When MnRh$_{5}$Zn$_{4}$ (P4/mmm) is calculated with DFT (r2SCAN), the shear modulus is 81.7 GPa, the Young's modulus is 215 GPa, the Poisson ratio is 0.31, the density is 10.3 g/cm³, the hydrostatic bulk modulus is 191 GPa and the universal anisotropy index is 0.91.

When K$_{2}$Pd$_{3}$Se$_{4}$ (001) (Fddd) is calculated with r²SCAN+rVV10, the surface energy is 0.21 J/m².

We ran PET-OMat-S (machine-learned potential) on YGaAl$_{2}$N$_{4}$ (Pmm2) (remark: without LO-TO splitting) and found that its highest zone-center phonon is 684 cm⁻¹.

We ran r²SCAN+rVV10 on CeH2I3 (P-1) and found that its formation energy is -1.04 eV per atom.

When V$_{6}$MnCo (Cmmm) (ordered Cmmm structure) is calculated with SOGGA, the density of states within about 0.4 eV of the Fermi level is 0.914 states/eV per atom.

When a Ni substitutional on Ga (Ni_Ga) in InGaZnO₄ glass (mean over sites, Fermi level at the valence band's top, against fcc Ni and α-Ga) is calculated with DFT (r2SCAN) (remark: the same calculation in HSE06 failed its lab check; a learned potential made the glass), the formation energy (charge +1) is 3.12 eV, the formation energy (charge 0) is 3.16 eV and the formation energy (charge -1) is 4.38 eV.

We ran DFT (r2SCAN) on AlRuO$_{4}$ (P$\bar{4}$2$_{1}$m) and found that its density is 5.44 g/cm³, its energy above competing phases is -9 meV/atom and its cohesive energy is 5.53 eV/atom.

We ran r²SCAN+rVV10 on C$_{16}$H$_{22}$N$_{2}$O$_{4}$S (P1) and found that its electron density of states mass is 2.5 m_e, its effective density of conduction states at 300 K is 9.9e+19 per cm³, its distance to the next conduction band is 1.62 eV, its hole mass is 2.1 m_e, its hole density of states mass is 3.1 m_e and its effective density of valence states at 300 K is 1.4e+20 per cm³.

We ran DFT (r2SCAN) on cubic BaSi$_{2}$ and found that its formation energy is -0.43 eV per atom. Experiment gives BaSi2 (Pnma) a formation enthalpy of -140 kJ/mol (powder, Knudsen effusion vapour pressures).

We ran r²SCAN shifted to the HSE06 gap on NaYbGeO$_{4}$ (Pnma) and found that its refractive index at 589 nm (along a) is 1.67, its refractive index at 589 nm (along b) is 1.65 and its refractive index at 589 nm (along c) is 1.66.

When CoNi$_{2}$ (C2/m) is calculated with DFT (r2SCAN), the magnetic moment is 1.09 μB per atom.

When La$_{3}$SiTe$_{2}$ (Fddd) is calculated with r²SCAN+rVV10, the volume is 32.8 Å³ per atom.

When hexagonal CdS(11$\bar{2}$0) grown on hexagonal BN(0001) is calculated with r²SCAN+rVV10 with HSE06 band edges, the valence offset (film less substrate) is 0.258 eV and the conduction offset (film less substrate) is -3.07 eV.

When valence-band holes in ZnTa$_{2}$N$_{4}$ (Fd$\bar{3}$m) is calculated with r²SCAN + spin-orbit coupling (remark: The undoped crystal's own electrons and holes change the coefficient by 10 μV/K or more up to 10¹⁸ per cm³ at 600 K and up to 10¹⁹ at 900 K, and the second set's often at heavier doping and lower temperature too. Those values, of which some even have their sign reversed, hang on the gap, and on giving electrons and holes the same relaxation time. r2SCAN usually makes a gap too narrow. HSE06 gives these bands a gap of 1.10 eV), the Seebeck coefficient at 900 K (doping 1e+18 per cm³) is -97 μV/K, the Seebeck coefficient at 900 K (doping 1e+19 per cm³) is 368 μV/K, the Seebeck coefficient at 900 K (doping 1e+20 per cm³) is 335 μV/K and the Seebeck coefficient at 900 K (doping 1e+21 per cm³) is 179 μV/K.

When KBaMnO4 (Pnma) is calculated with r²SCAN+U, the rms displacement at 298 K (Mn, a) is 0.089 Å, the rms displacement at 298 K (Mn, b) is 0.088 Å, the rms displacement at 298 K (Mn, c) is 0.085 Å, the rms displacement at 298 K (O, a) is 0.124 Å, the rms displacement at 298 K (O, b) is 0.142 Å and the rms displacement at 298 K (O, c) is 0.131 Å.

When HgAlTeI (P3m1) is calculated with DFT (PBEsol) (remark: doubtful: it relaxed to a cell whose proportions differ from the given one's by over 8%), the lowest optical phonon at the zone centre (negative if imaginary) is 22.82 cm⁻¹, the mean electronic relative permittivity is 6.691 and the long-wavelength refractive index (mean over directions) is 2.587.